First-principles data

According to r2SCAN, Mg2B2O5 (P21/c) has a volume of 10 Å³ per atom. When it is measured, the volume is 9.51 Å³/atom (diffraction).
At the r2SCAN level, alpha-RuP4 (P21/c) (remark: without LO-TO splitting) shows a highest phonon wavenumber at q = 0 (without LO–TO splitting) of 523 1/cm.
According to HSE06, CsRbSb2Se4 (C2) has a calculated bandgap of 2.1 eV.
According to r2SCAN, YRhTeO6 (P-31c) (absolute temperature 300 K) has a median mean free path (MFP) of heat-conducting phonons of 56 nm, a thermal-conductivity-weighted median phonon group velocity of 3.1 km s⁻¹ and a τ_median of heat-conducting phonons of 16 ps.
According to r2SCAN, Sr2(NO3)(OH)3 (P-62m) (remark: signs depend on the cell's orientation) has a linear electro-optic coefficient r11 of 0.08 pm/V.
At the r2SCAN+rVV10 level, the P-62m TaN(11-20)/Pa-3 PdSb2(100) interface shows a shortest interfacial contact distance of 2.10 Å.
At the r2SCAN+rVV10 with HSE06 band edges level, a vacancy on the mercury sublattice (VHg) in alpha-HgS shows a no-phonon line energy for hole trapping by the defect in charge state +1 of 1.27 eV and an average phonon energy for hole capture in charge state +1 of 14 meV.
At the r2SCAN level, LaPd5 intermetallic (P6/mmm) shows a free-carrier plasma frequency of 4.0 eV, a root mean square electron velocity on the Fermi surface of 0.31 ×10⁶ m/s, an electron–phonon coupling-weighted log-average phonon energy ħω_log of 8.1 meV, a coupling-weighted RMS phonon energy of 11 meV, an Eliashberg function moment 2∫ω α²F(ω) dω of 80 meV² and a median phonon energy weighted by α²F(ω)/ω of 8.2 meV.